Calculated properties

- V8N(100) on HfW2(110): r2SCAN+rVV10 work of separation 5.43 J/m², shortest distance across 2.32 Å, contact potential 1.00 eV
- manganese aluminum telluride (MnAlTe4) (P2/m): r2SCAN+rVV10 states at the Fermi level per eV per atom of its element (Mn 3d) 0.14, states at the Fermi level per eV per atom of its element (Al 3p) 0.071, states at the Fermi level per eV per atom of its element (Te 5s) 0.008, states at the Fermi level per eV per atom of its element (Te 5p) 0.58
- NiC4N6 (P4_2/mnm): DFT (r2SCAN) electron effective mass 2.70 m_e
- o-Zr3N4: hybrid DFT (HSE06) calculated least direct gap 2.02 eV, calculated band gap with spin-orbit coupling 2.01 eV, density 6.38 g/cm³, energy above competing phases -17 meV/atom [experiment: band gap 1.8 eV (optical absorption); Zr3N4 (cubic (c-Zr3N4), I-43d): density 7.15 g/cm³; Zr3N4 (cubic Th3P4 type, I-43d): band gap 1.6 eV (direct; spectroscopy combined with theory, soft X-ray spectroscopy)]
- barium nitride (Ba2N) (P4/nmm), on the lattice of Ba2O: PET-MAD-S 1.6 (machine-learned potential) lowest optical phonon at the zone centre (negative if imaginary) 41.53 cm⁻¹
- calcium platinum antimonide (Ca6PtSb2) (P-62m): r2SCAN+rVV10 electrons per atom (filled shells, Pt 5d) 9.5, band centre from the Fermi level (filled shells, Pt 5d) -2.84 eV, electrons per atom (filled shells, Sb 5s) 1.8, band centre from the Fermi level (filled shells, Sb 5s) -9.35 eV, electrons per atom (filled shells, Sb 5p) 5.0, band centre from the Fermi level (filled shells, Sb 5p) -2.51 eV
- Ca-Sc-Fe compound CaSc3Fe (Pm-3m): DFT (r2SCAN) mean Bader basin volume (Ca) 18.1 Å³, mean Bader basin volume (Sc) 19.6 Å³, mean Bader basin volume (Fe) 48.2 Å³
- low-temperature V3O5: r2SCAN+U volume 10 Å³/atom [experiment: volume 10.24 Å³/atom (diffraction)]
- Ti5SbP2 (I4/mcm): DFT (r2SCAN) field gradient Vzz (Sb) 7.02 ×10²¹ V/m², field gradient's asymmetry (Sb) 0.00, quadrupole coupling size (Sb) 92.2 MHz, highest NQR line (Sb) 27.7 MHz, field gradient Vzz (P) 3.30 ×10²¹ V/m², field gradient's asymmetry (P) 0.06
- lead tin sulfide (Pb2Sn3S8) (C2/m): hybrid DFT (HSE06) calculated least direct gap 1.81 eV, calculated band gap with spin-orbit coupling 1.17 eV, calculated least direct gap with spin-orbit coupling 1.76 eV
- Ba2SiTe2S2 (P2_1/m), at 300 K: r2SCAN+rVV10 lattice thermal conductivity within one 100 nm grain (a) 0.84 W/(m K), lattice thermal conductivity within one 100 nm grain (b) 1.5 W/(m K), lattice thermal conductivity within one 100 nm grain (c) 0.92 W/(m K)
- La-Y compound La4Y3 (Immm): DFT (r2SCAN) plasma frequency 2.35 eV, rms Fermi velocity 2.67 ×10⁵ m/s, resistivity times mean free path 25.8 ×10⁻¹⁶ Ω m², lowest plasma frequency 1.75 eV, highest plasma frequency 2.94 eV, resistivity times mean free path along best axis 17.8 ×10⁻¹⁶ Ω m²
- Y-Zr-Pt compound Y5ZrPt6 (Immm): DFT (r2SCAN) resistivity times mean free path along worst axis 15.0 ×10⁻¹⁶ Ω m²
- Zr5Ga (Cmmm): DFT (r2SCAN) (remark: metallic, and in good metals electrons carry most of the heat) bulk over shear modulus 2.95, longitudinal sound speed 4.60 km/s, transverse sound speed 2.22 km/s, mean sound speed 2.50 km/s, Debye temperature 268 K, minimum lattice thermal conductivity 0.65 W/(m K)
- La3SbO3 (C2/m), at 300 K: DFT (r2SCAN) lattice thermal conductivity 2.6 W/(m K), isotopically pure lattice thermal conductivity 2.6 W/(m K), lattice thermal conductivity in 100 nm grains 1.9 W/(m K), lattice thermal diffusivity 1.5 mm²/s, isochoric heat capacity 1.68 MJ/(m³ K), heat capacity weighted anharmonic linewidth percent of frequency 3.2
- Y-Ag-Ga compound YAg2Ga2 (I4/mmm): DFT (r2SCAN) permittivity at 633 nm (ε1) -7.2, permittivity at 633 nm (ε2) 9.4